| Formula | Symmetry | Case | Method | Result | experimental value |
|---|---|---|---|---|---|
| BaCuIrNi | R3m, #160 | - | PBEsol+DMFT | electronic heat capacity coefficient 7.280 mJ/(mol K²) | - |
| GaNi4Sc5 | P4/mmm, #123 | - | r2SCAN | energy above the convex hull 15 meV/atom; cohesive energy (E_coh) 4.66 eV atom⁻¹; DOS(EF) 0.63 per eV per atom; γ_band 14.9 mJ/(mol K²); crystallographic density Dx 5.43 g/cm^3 | - |
| IrNb | Pmma, #51 | - | r2SCAN | energy above the convex hull 8 meV/atom; cohesive energy (E_coh) 7.36 eV atom⁻¹; DOS(EF) 0.76 per eV per atom; γ_band 3.58 mJ/(mol K²); crystallographic density Dx 14.93 g/cm^3; energy of formation including the spin-orbit interaction -0.579 eV atom⁻¹ | IrNb (L1_0, P4/mmm): density 15.2 g/cm³ |
| Cl2GeI2Rb2 | Cmcm, #63 | - | a learned potential, harmonic, at constant volume, without any electrons' part, on a structure that the potential relaxed and DFT didn't | lattice specific heat Cv at 298 K (harmonic phonons, ML potential) 170.8 J/(mol K) | - |
| B14Cl2Li10O25 | F23, #196 | - | r2SCAN | S_vib(50 K) 15 J/(mol K); S_vib(100 K) 87 J/(mol K); S_vib(200 K) 321 J/(mol K); S_vib(298 K) 561 J/(mol K); S_vib(600 K) 1178 J/(mol K); S_vib(1000 K) 1749 J/(mol K) | - |
| BiCuS4Zr | Imma, #74 | - | r2SCAN | S_vib(50 K) 29.4 J/(mol K); S_vib(100 K) 81.9 J/(mol K); S_vib(200 K) 171.5 J/(mol K); S_vib(298 K) 233.8 J/(mol K); S_vib(600 K) 350.7 J/(mol K); S_vib(1000 K) 438.9 J/(mol K) | - |
| CoHfRhSc | F-43m, #216 | (110) face, 11.2 Å film | PBEsol+DMFT | electronic heat capacity coefficient 6.888 mJ/(mol K²) | - |
| Li3PaSe6Zr2 | C2/m, #12 | - | r2SCAN | energy above the convex hull 37 meV/atom; cohesive energy (E_coh) 4.66 eV atom⁻¹; DOS(EF) 0.23 per eV per atom; γ_band 6.4 mJ/(mol K²); crystallographic density Dx 5.87 g/cm^3; energy of formation including the spin-orbit interaction -1.525 eV atom⁻¹ | - |
| PbCeOS2 | P4/nmm | - | r2SCAN | energy above the convex hull 58 meV/atom; cohesive energy (E_coh) 5.08 eV atom⁻¹; DOS(EF) 0.78 per eV per atom; γ_band 9.15 mJ/(mol K²); crystallographic density Dx 6.60 g/cm^3; energy of formation including the spin-orbit interaction -1.927 eV atom⁻¹ | - |
| ClCuO2Sr2 | R-3m, #166 | - | PET-OMAD-S (machine-learned potential) | lowest zone-centre optic mode frequency (negative when imaginary) 58.84 cm-1; direction-averaged CLTE at 300 K 12.15 ppm/K; mode-averaged Grüneisen parameter at T = 300 K 1.118; isobaric heat capacity at 300 K 133.14 J/(mol K); standard entropy at 298.15 K 183.36 J/(mol K) | - |
| SSi2TeZr2 | P4mm, #99 | - | r2SCAN | energy above the convex hull 35 meV/atom; cohesive energy (E_coh) 5.42 eV atom⁻¹; DOS(EF) 0.12 per eV per atom; γ_band 1.68 mJ/(mol K²); crystallographic density Dx 5.53 g/cm^3; energy of formation including the spin-orbit interaction -1.091 eV atom⁻¹ | - |
| BaBiFMn | P4/nmm, #129 | - | r2SCAN+rVV10 | S_vib(50 K) 25.2 J/(mol K); S_vib(100 K) 64.4 J/(mol K); S_vib(200 K) 122.0 J/(mol K); S_vib(298 K) 159.6 J/(mol K); S_vib(600 K) 227.6 J/(mol K); S_vib(1000 K) 278.4 J/(mol K) | - |
| Nb2NiTe6 | C2/m, #12 | - | r2SCAN+rVV10 | energy above the convex hull 45 meV/atom; cohesive energy (E_coh) 4.13 eV atom⁻¹; DOS(EF) 0.27 per eV per atom; γ_band 5.67 mJ/(mol K²); crystallographic density Dx 6.92 g/cm^3; energy of formation including the spin-orbit interaction -0.401 eV atom⁻¹ | - |
| CoGe3La2 | Fmmm, #69 | - | r2SCAN | energy above the convex hull 8 meV/atom; cohesive energy (E_coh) 4.78 eV atom⁻¹; DOS(EF) 0.21 per eV per atom; γ_band 2.94 mJ/(mol K²); crystallographic density Dx 6.81 g/cm^3 | - |
| VNiSi | P-62m | double counting: fixed, bands: pbesol, kelvin: 600 | PBEsol+DMFT at 600 K with a fixed double counting | magnetic-ion PDOS normalized to the total DOS at the poorer DMFT gap edge (0 when the gap is absent or determined by a wide band) 0.00 %; electronic heat capacity coefficient by DMFT 16.8 mJ/(mol K²) | - |
| CrRh3S4 | P-43m, #215 | - | r2SCAN | energy above the convex hull 205 meV/atom; cohesive energy (E_coh) 4.44 eV atom⁻¹; DOS(EF) 0.58 per eV per atom; γ_band 10.96 mJ/(mol K²); crystallographic density Dx 5.05 g/cm^3 | - |
| La3RhSe2 | I4/mmm, #139 | - | r2SCAN+rVV10 | energy above the convex hull 50 meV/atom; cohesive energy (E_coh) 5.71 eV atom⁻¹; DOS(EF) 0.67 per eV per atom; γ_band 9.54 mJ/(mol K²); crystallographic density Dx 6.75 g/cm^3 | - |
| Ag3Te2 | P4mm | - | r2SCAN+rVV10 | energy above the convex hull 40 meV/atom; cohesive energy (E_coh) 2.94 eV atom⁻¹; DOS(EF) 0.43 per eV per atom; γ_band 5.10 mJ/(mol K²); crystallographic density Dx 7.88 g/cm^3; energy of formation including the spin-orbit interaction -0.035 eV atom⁻¹ | - |
| CrPt | P4/mmm, #123 | - | PBEsol+DMFT | electronic heat capacity coefficient 28.88 mJ/(mol K²) | - |
| palladium ditelluride (PdTe2) | P-3m1, #164 | - | r2SCAN+rVV10 | S_vib(50 K) 19.2 J/(mol K); S_vib(100 K) 51.9 J/(mol K); S_vib(200 K) 96.9 J/(mol K); S_vib(298 K) 125.4 J/(mol K); S_vib(600 K) 177.0 J/(mol K); S_vib(1000 K) 215.1 J/(mol K) | standard entropy 30.25 cal/(mol K) (CdI2 type, 298.15 K, heat capacity calorimetry) |
| Ga2Te3 | Imm2 | - | r2SCAN+rVV10 | isochoric molar heat capacity at 50 K 56.5 J/(mol K); isochoric molar heat capacity at 100 K 93.0 J/(mol K); isochoric molar heat capacity at 200 K 114.5 J/(mol K); isochoric molar heat capacity at 298 K 120.0 J/(mol K); isochoric molar heat capacity at 600 K 123.5 J/(mol K); isochoric molar heat capacity at 1000 K 124.5 J/(mol K) | Ga2Te3 (cubic zinc blende with disordered cation vacancies, F-43m): heat capacity 125.1 J/(mol K) (powder, 298 K, Tian-Calvet and relaxation calorimetry) |
| Al8Fe3Mg9O48Si12 | C2, #5 | - | r2SCAN+U, quasi-harmonic to first order, at constant pressure, with the electrons' part, if any | heat capacity at constant pressure at 300 K (r2SCAN+U) 1344 J/(mol K) | - |
| Cr2O8Pt | C2/m, #12 | - | r2SCAN+rVV10 | isochoric molar heat capacity at 50 K 32 J/(mol K); isochoric molar heat capacity at 100 K 80 J/(mol K); isochoric molar heat capacity at 200 K 150 J/(mol K); isochoric molar heat capacity at 298 K 190 J/(mol K); isochoric molar heat capacity at 600 K 243 J/(mol K); isochoric molar heat capacity at 1000 K 262 J/(mol K) | - |
| SbZr8 | I4/mmm, #139 | - | r2SCAN | energy above the convex hull 71 meV/atom; cohesive energy (E_coh) 5.53 eV atom⁻¹; DOS(EF) 0.96 per eV per atom; γ_band 20.43 mJ/(mol K²); crystallographic density Dx 6.88 g/cm^3; energy of formation including the spin-orbit interaction -0.185 eV atom⁻¹ | - |
| AuGa2In | P21/m, #11 | - | r2SCAN | energy above the convex hull 109 meV/atom; cohesive energy (E_coh) 2.97 eV atom⁻¹; DOS(EF) 0.32 per eV per atom; γ_band 2.96 mJ/(mol K²); crystallographic density Dx 9.42 g/cm^3; energy of formation including the spin-orbit interaction -0.105 eV atom⁻¹ | - |
| Ru3V | Pmm2, #25 | - | r2SCAN | energy above the convex hull 90 meV/atom; cohesive energy (E_coh) 5.99 eV atom⁻¹; DOS(EF) 0.89 per eV per atom; γ_band 8.40 mJ/(mol K²); crystallographic density Dx 10.94 g/cm^3 | - |
| NiPPd | P-62m, #189 | on the lattice of FeNiP | PBEsol+DMFT | electronic heat capacity coefficient 3.678 mJ/(mol K²) | - |
| CaCoGe2Ni | I-4m2, #119 | -2% biaxial strain in the (001) plane | PBEsol+DMFT | electronic heat capacity coefficient 12.980 mJ/(mol K²) | - |
| beta-neodymium (Nd) | - | - | r2SCAN | energy above the convex hull 112 meV/atom; DOS(EF) 1.52 per eV per atom; γ_band 3.59 mJ/(mol K²); crystallographic density Dx 6.68 g/cm^3; non-4f contribution to the total magnetic moment 0.50 μB per formula unit | density 6.8 g/cm³ (bcc); Nd (P63/mmc): Sommerfeld coefficient 58 mJ/(mol K²) (low-temperature specific heat) |
| EuZn2Ge2 | I4/mmm | - | r2SCAN | energy above the convex hull 6 meV/atom; cohesive energy (E_coh) 3.02 eV atom⁻¹; DOS(EF) 0.29 per eV per atom; γ_band 3.45 mJ/(mol K²); crystallographic density Dx 7.28 g/cm^3 | - |
| Zr4N3 | C2/m | - | r2SCAN | energy above the convex hull 1 meV/atom; cohesive energy (E_coh) 7.01 eV atom⁻¹; DOS(EF) 0.36 per eV per atom; γ_band 5.95 mJ/(mol K²); crystallographic density Dx 6.97 g/cm^3 | - |
| Al3GaPSb3 | Pm, #6 | - | PET-OMAD-S (machine-learned potential) | lowest zone-centre optic mode frequency (negative when imaginary) 54.17 cm-1; direction-averaged CLTE at 300 K 5.153 ppm/K; mode-averaged Grüneisen parameter at T = 300 K 0.612; isobaric heat capacity at 300 K 181.52 J/(mol K); standard entropy at 298.15 K 253.52 J/(mol K) | - |